{"compound": "Fe13Co2", "space_group": "C2/m", "method": "r²SCAN", "magnetic moment [μB/atom]": 2.52}
{"compound": "orthorhombic Fe-Co-Ni compound Fe4CoNi2", "space_group": "Fmm2, no. 42", "method": "PBEsol", "magnetic moment [μB/atom]": 1.82}
{"compound": "Cs2RbPuCl6", "space_group": "P21/c", "method": "r2SCAN+rVV10", "magnetic moment [μB/atom]": 0.50}
{"compound": "triclinic Ni-Pt compound NiPt", "space_group": "P1, no. 1", "method": "r²SCAN", "magnetic moment [μB/atom]": 0.61, "experiment": "Ni0.5Pt0.5 (alloy, Fm-3m): saturation moment per atom = 0.22 μB (average moment per atom)"}
{"compound": "Li3NiCoMnO6", "space_group": "C2", "method": "LAK", "magnetic moment [μB/atom]": 0.08}
{"compound": "tetragonal manganese platinum arsenide (MnPt5As)", "space_group": "P4/mmm, no. 123", "method": "r²SCAN", "magnetic moment [μB/atom]": 0.68, "experiment": "saturation moment per atom = 0.5059 μB (tetragonal MgPt5As-type, powder, 1.8 K, field-dependent magnetisation)"}
{"compound": "Ni3Pt3Al2", "space_group": "Pmmm", "method": "r²SCAN", "magnetic moment [μB/atom]": 0.22}
{"compound": "tetragonal Mn-Fe-Ga compound MnFe5Ga2", "space_group": "I4/mmm, no. 139", "method": "PBEsol", "magnetic moment [μB/atom]": 1.41}
{"compound": "monoclinic sodium ruthenium chloride (Na3RuCl7)", "space_group": "Cm, no. 8", "method": "r2SCAN+rVV10", "magnetic moment [μB/atom]": 0.00}
{"compound": "monoclinic lithium iron chromium oxide (LiFe4CrO8)", "space_group": "C2/m, no. 12", "method": "r2SCAN+U", "magnetic moment [μB/atom]": 0.21, "experiment": "Li0.5Fe2Cr0.5O4 (alloy, spinel): saturation moment per atom = 0.231 μB"}
{"compound": "rhombohedral RbU(BO3)2", "space_group": "R-3, no. 148", "method": "r2SCAN+U", "magnetic moment [μB/atom]": 0.00}
{"compound": "rhombohedral TiF3", "space_group": "R-3c", "method": "LAK", "magnetic moment [μB/atom]": 0.25}
{"compound": "LaTiVO6", "space_group": "P-1", "method": "r2SCAN+rVV10", "magnetic moment [μB/atom]": 0.00}
{"compound": "L12 CrPt3", "space_group": "Pm-3m", "system": "+1.5% biaxial strain in the (001) plane, other dimensions held", "method": "r2SCAN+SOC", "magnetic moment [μB/atom]": 0.76, "experiment": "unstrained CrPt3 (Cu3Au type, Pm-3m): saturation moment per atom = 0.545 μB (0 K, ordered state)"}
{"compound": "cubic Mn-Ga compound MnGa", "space_group": "Pm-3m, no. 221", "method": "optB88-vdW+SOC", "magnetic moment [μB/atom]": 1.40}
{"compound": "monoclinic NaTeO3F", "space_group": "P2_1/c, no. 14", "method": "r2SCAN+rVV10", "magnetic moment [μB/atom]": 0.00}
{"compound": "monoclinic potassium iron vanadium sulfide (KFeVS3)", "space_group": "P2_1/m, no. 11", "method": "r²SCAN", "magnetic moment [μB/atom]": 0.00}
{"compound": "MnPt3", "space_group": "P63/mmc", "method": "r²SCAN", "magnetic moment [μB/atom]": 1.21, "experiment": "MnPt3 (Pm-3m): saturation moment per atom = 1.01 μB"}
{"compound": "monoclinic niobium chromium carbide (Nb5CrC5)", "space_group": "Cm, no. 8", "method": "r²SCAN", "magnetic moment [μB/atom]": 0.00}
{"compound": "CsCl-type CoSi", "space_group": "Pm-3m, no. 221", "system": "-0.8% uniaxial strain parallel to [001]", "method": "N12", "magnetic moment [μB/atom]": 0.23}
{"compound": "tetragonal zinc gallium telluride (Zn4Ga2Te5)", "space_group": "I4_1/amd, no. 141", "method": "r2SCAN+rVV10", "magnetic moment [μB/atom]": 0.00}
{"compound": "rhombohedral strontium ruthenium oxide (SrRu2O8)", "space_group": "R-3, no. 148", "method": "r²SCAN", "magnetic moment [μB/atom]": 0.18}
{"compound": "cubic manganese cobalt nickel arsenide (Mn4CoNi3As4)", "space_group": "P-43m, no. 215", "method": "r²SCAN", "magnetic moment [μB/atom]": 1.26}
{"compound": "orthorhombic K3WAsSe3", "space_group": "Pnma, no. 62", "method": "r²SCAN", "magnetic moment [μB/atom]": 0.00}
{"compound": "Cr6FeNi5", "space_group": "Immm", "method": "r²SCAN", "magnetic moment [μB/atom]": 1.80}
{"compound": "hexagonal Sc-Fe-Co compound Sc2FeCo3", "space_group": "P6_3/mmc, no. 194", "method": "r²SCAN", "magnetic moment [μB/atom]": 0.95}
{"compound": "KSr16Bi7Sc7IO48", "space_group": "P-1", "method": "HSE06", "magnetic moment [μB/atom]": 0.00}
{"compound": "orthorhombic PdNO2F6", "space_group": "Cmmm, no. 65", "system": "at 1.5 gigapascals", "method": "HSE06+D3(BJ)", "magnetic moment [μB/atom]": 0.10}
{"compound": "rhombohedral lithium lead oxide (LiPb3O6)", "space_group": "R3, no. 146", "method": "vdW-DF-cx", "magnetic moment [μB/atom]": 0.00}
{"compound": "orthorhombic niobium cobalt boride (Nb2CoB2)", "space_group": "Immm, no. 71", "method": "r²SCAN", "magnetic moment [μB/atom]": 0.00}
{"compound": "monoclinic K2NpI4Cl2", "space_group": "C2/m, no. 12", "method": "r2SCAN+rVV10", "magnetic moment [μB/atom]": 0.00}
{"compound": "cubic vanadium cobalt boride (V3Co20B6)", "space_group": "Fm-3m, no. 225", "method": "r²SCAN", "magnetic moment [μB/atom]": 0.74}